PET-OMat-S (machine-learned potential) predicts that BaCuGe3 (I4mm, tetragonal) has a volume of 22 Å³/atom. DFT (LDA) predicts that W2NiB2 (Immm, orthorhombic) has a volume of 10 Å³/atom. r2SCAN+rVV10 predicts that PdUS4 (P2/m, monoclinic) has a volume of 22 Å³/atom. AM05 predicts that beta-NbNO ((010) biaxial strain, ε = +1.5%) has a volume of 11 Å³/atom. Measurements on unstrained NbNO (P21/c) find a volume of 10.65 Å³/atom (diffraction). DFT-r2SCAN gives HfTi4Ru (C2/m) a volume of 17 Å³/atom. DFT-r2SCAN predicts that IrPd2Al4 (Cmmm, orthorhombic) has a volume of 15 Å³/atom. r2SCAN+rVV10 gives Cu3GeSe4 (I-42m, tetragonal) a volume of 21 Å³/atom. MS-B86bl predicts that RuO2 (P42/mnm, tetragonal) ((110) biaxial strain, ε = -0.5%) has a volume of 11 Å³/atom. As measured, unstrained RuO2 (P42/mnm) has a volume of 10.46 Å³/atom (diffraction). DFT-PBEsol predicts that MgCaZn3O5 (Imm2, orthorhombic) has a volume of 13 Å³/atom. DFT-r2SCAN gives Dy3CuO (Cmcm, orthorhombic) a volume of 20 Å³/atom. DFT-r2SCAN gives MgNbPtCu (F-43m) a volume of 16 Å³/atom. DFT-r2SCAN gives SrLaFeRuO6 (Pc, monoclinic) a volume of 12 Å³/atom. PET-OMat-S (machine-learned potential) predicts that Zr2Co (I4/mmm, tetragonal) has a volume of 18 Å³/atom. In the lab, Zr2Co (I4/mcm) shows a volume of 18.62 Å³/atom (diffraction). DFT-r2SCAN predicts that CaNiGe (P21/c, monoclinic) has a volume of 19 Å³/atom. DFT-r2SCAN predicts that Ga3AlP4 (I-42m) has a volume of 20 Å³/atom. DFT-r2SCAN predicts that TaSi5C6 (P-4m2, tetragonal) has a volume of 11 Å³/atom. DFT-PBEsol predicts that LuFeNO (P4/mmm, tetragonal) has a volume of 11 Å³/atom. revPBE gives Rb3Nb2AsSe11 (Cc, monoclinic) a volume of 35 Å³/atom. As measured, it has a volume of 29.12 Å³/atom (diffraction). EAM (force field) gives Fe6Pd8CoNi (Cmmm) a volume of 13 Å³/atom. DFT (LDA) gives InPbO3 (P-31m) a volume of 18 Å³/atom. PET-OMat-S+D3(BJ) (machine-learned potential) predicts that MgBi2O6 (P42/mnm) (+1% uniaxial strain along [001]) has a volume of 13 Å³/atom. DFT-r2SCAN predicts that diamond (C) has a volume of 6 Å³/atom. When it is measured, the volume is 5.67 Å³/atom (323 K, diffraction). DFT-r2SCAN predicts that MnCo2Ga3 (P4/mmm) has a volume of 12 Å³/atom. DFT-r2SCAN gives CoGaGe2 (Cmcm, orthorhombic) a volume of 15 Å³/atom. r2SCAN+rVV10 predicts that AgPbBiO2Te (P4/nmm, tetragonal) has a volume of 20 Å³/atom. DFT-r2SCAN predicts that Cs3Cu20Te13 (Fm-3) has a volume of 23 Å³/atom. In experiments on it, the volume is 22.31 Å³/atom (293 K, diffraction). r2SCAN+rVV10 predicts that C10H4Cl8N2Zn (P42nm, tetragonal) has a volume of 16 Å³/atom. DFT-r2SCAN predicts that Sr2Ag3Al5 (Ibam, orthorhombic) has a volume of 22 Å³/atom. PET-MAD-S 1.6 (machine-learned potential) gives HfZrTa2Si2 (Fmm2, orthorhombic) a volume of 17 Å³/atom. rVV10 predicts that C16H22O8 (P-1) has a volume of 9 Å³/atom. In the lab, it shows a volume of 9.77 Å³/atom (293 K, diffraction). DFT-PBEsol gives TaNb2Ru3Ni3Cu3 (P-1, triclinic) a volume of 13 Å³/atom. MACE-MPA-0 (machine-learned potential) gives Mn4Pd8MgGaBi2 (C2/m, monoclinic) a volume of 17 Å³/atom.